B4C (rhombohedral, R-3m, hexagonal axes, Z = 9) by measurement -> unit-cell volume 331.5 Å³
Ir2La (C15 Cu2Mg type, Fd-3m, Z = 8) by measurement -> unit-cell volume 454.4 Å³
ZnP2H14C2N6O6 (Fdd2, Z = 8, 298 K, diffraction) by measurement -> unit-cell volume 2530 Å³
K3Sb (Na3As type, P63/mmc, 8 atoms per cell) by measurement -> unit-cell volume 338.3 Å³
MnV2O4 (Fd-3m, Z = 8, powder XRD) by measurement -> unit-cell volume 618.6 Å³
ThTe (Pm-3m, 2 atoms per cell, diffraction) by measurement -> unit-cell volume 55.92 Å³
YbTe (Fm-3m, 8 atoms per cell) by measurement -> unit-cell volume 257.1 Å³
K2SO4 (Pnma, Z = 4, 50 K, diffraction) by measurement -> unit-cell volume 424.8 Å³
HfSn2 (P6222, 9 atoms per cell, powder) by measurement -> unit-cell volume 198.1 Å³
Li2AlBO4 (P21/c, Z = 4, 293 K, diffraction) by measurement -> unit-cell volume 325.8 Å³
CoSi2 (fluorite type, Fm-3m, Z = 4) by measurement -> unit-cell volume 155.4 Å³
CuH6C6IN2O (P21/c, Z = 4, 173 K, diffraction) by measurement -> unit-cell volume 809.3 Å³